trigonal Ge2Si5As (space group P-3m1)
functional: r²SCAN+D4
V/N: 21.3 A^3/atom

tetragonal AlNi2Cd (space group P4/mmm)
functional: SevenNet-l3i5 (machine-learned potential)
V/N: 13.7 A^3/atom

tetragonal RhTi10Sb5 (space group I422)
functional: r²SCAN
V/N: 18.1 A^3/atom

monoclinic ZrAg2K2Se4 (space group C2/m)
functional: PBEsol
V/N: 24.5 A^3/atom

monoclinic Mn2KRbBr6 (space group C2/c)
functional: r²SCAN+U+rVV10
V/N: 34.9 A^3/atom

orthorhombic AlSc2YN4 (space group Pmmm)
functional: SevenNet-0 (machine-learned potential)
V/N: 11.7 A^3/atom

orthorhombic VAgCs2S4 (space group Fddd)
functional: PBEsol
V/N: 29.9 A^3/atom
observed: volume 30.87 Å³/atom (diffraction)

hexagonal Hf4C2GeZn (space group P-6m2)
functional: PBEsol
V/N: 15.7 A^3/atom